Simulation summary

Formula  Space group  System  Theory  Remark  Result  experiment
IrBa  P63/mmc, #194  -  DFT-r2SCAN  -  g(E_F) 0.42 per eV per atom  -
perovskite barium zirconium sulfide  Pnma, #62  electron transport  r2SCAN with spin–orbit coupling  -  largest ratio of power factor to scattering time at 300 K 21 ×10¹⁰ W/(m K² s); largest ratio of power factor to scattering time at 600 K 51 ×10¹⁰ W/(m K² s); largest ratio of power factor to scattering time at 900 K 78 ×10¹⁰ W/(m K² s)  -
lutetium tetraboride  P4/mbm, #127  -  DFT-r2SCAN  -  average Bader volume of Lu 13.4 Å3; average Bader volume of B 8.8 Å3  -
NiPd4Mn  P-1, #2  -  HSE12s  -  density of electronic states g(E) within roughly 0.4 eV on either side of the Fermi level 0.332 states/eV per atom; spin polarization near E_F -11.56 %; highest spin moment of any atom 4.533 μ_B  -
NiCa2TeO6  P21/c, #14  -  DFT-HSE06  -  computed band-gap energy 4.21 eV  -
NiPtGeO6  P-31c  -  DFT-HSE06  -  computed band gap in one spin channel 4.49 eV  -
BiCuSb  I4mm, #107  lattice fixed to that of CuInSb  DFT (LDA)  doubtful  mean carrier speed at the Fermi energy 9.237 10⁵ m/s  -
RbTbSe2(10-11)/CaZn2As2(10-11) heterojunction, lattice match 2  -  -  r2SCAN+rVV10 with HSE06 band edges  4f levels left out  valence band offset E_v(RbTbSe2) − E_v(CaZn2As2) -1.36 eV; conduction band offset E_c(RbTbSe2) − E_c(CaZn2As2) -0.0344 eV  -
W7MoSe16  P-6m2  Se on W's site, site 3k at 0.83 0.17 0.5  r2SCAN+rVV10 with HSE06 band edges  -  zero-phonon line (ZPL) for hole capture at q = -1 0.81 eV; E_rel (h⁺ capture at q = -1) 0.03 eV; vertical emission energy for radiative hole capture by the -1 state 0.78 eV; photoluminescence linewidth at 300 K for recombination of a valence-band hole with the defect in charge state -1 0.10 eV  -
Mo2SSe2Te  P3m1, #156  under biaxial strain of +1% in the (0001) plane  HSE03  -  computed direct band gap 0.756 eV  -
VCa2O4  I4/mmm, #139  -  PET-OMat-S (machine-learned potential)  -  lowest zone-center optical phonon frequency (negative if imaginary) 76.41 cm-1  -
Ga2Sc2Te  R-3m, #166  -  PBEsol with spin–orbit coupling  -  SC transition temperature (mu star = 0.10) 0.00 K; SC transition temperature (mu star = 0.16) 0.00 K  -
La2NpHfN4  P2/m  -  DFT-HSE06  -  computed band-gap energy 0.00 eV  -
Zr2S3  C2/m, #12  -  DFT-r2SCAN  -  C11 157 GPa; C12 41.9 GPa; C13 56.2 GPa; C22 161 GPa; C23 59.8 GPa; C33 126 GPa  -
C4HCl2NO2  P21/c, #14  -  r2SCAN+rVV10  -  average volume per atom 13.9 Å³/atom  volume 14.92 Å³/atom (298 K, diffraction)
MoVTa6  I4/mmm, #139  -  DFT-r2SCAN  -  modulus of the V atomic spin moment with SO coupling 1.47 μ_B  -
Sr3(BO3)As  P63/mmc  -  r2SCAN+rVV10  -  G 42 GPa; Young's modulus E 103 GPa  -
V4Sr4O11  R-3m, #166  -  DFT-r2SCAN  -  calculated density 4.88 g/cm3; energy relative to competing phases 18 meV atom⁻¹; cohesive energy of the solid 5.96 eV atom⁻¹  -
C8H10N2O4  P-1, #2  -  r2SCAN+rVV10  -  H–O nearest-neighbor distance 0.98 angstrom; H–N nearest-neighbor distance 1.02 angstrom; C–H nearest-neighbor distance 1.08 angstrom; C–O nearest-neighbor distance 1.22 angstrom; C–N nearest-neighbor distance 1.32 angstrom; NN C–C separation 1.38 angstrom  -
GaIr2Mg8  C2/m, #12  -  DFT-r2SCAN  -  V_zz at the Ga nucleus 7.90 ×10²¹ V/m²; asymmetry parameter of the electric field gradient at Ga 0.74; magnitude of C_Q(Ga) 32.7 MHz; maximum gallium nuclear quadrupole resonance (NQR) frequency 17.8 MHz  -
Bi2GdO4I  P4/mmm, #123  T = 300 K  DFT-r2SCAN  -  v_median of heat carriers along the axis of smallest κ 1.5 km s⁻¹; median lifetime of heat-carrying phonons along the direction of lowest thermal conductivity 43 ps  -
Mn12Ti12N5  F-43m, #216  -  DFT-r2SCAN  -  min ω_opt(Γ) 127 cm-1; highest Γ-point phonon frequency without LO–TO splitting 660 cm-1  -
C19H14O4  P-1  -  r2SCAN+rVV10  -  ΔH_f -0.14 eV atom⁻¹  -
CuNb5  P4/mmm, #123  -  DFT-r2SCAN  -  niobium 4d density of states at the Fermi energy per eV per niobium atom 0.99; copper 3d density of states at the Fermi energy per eV per copper atom 0.20  -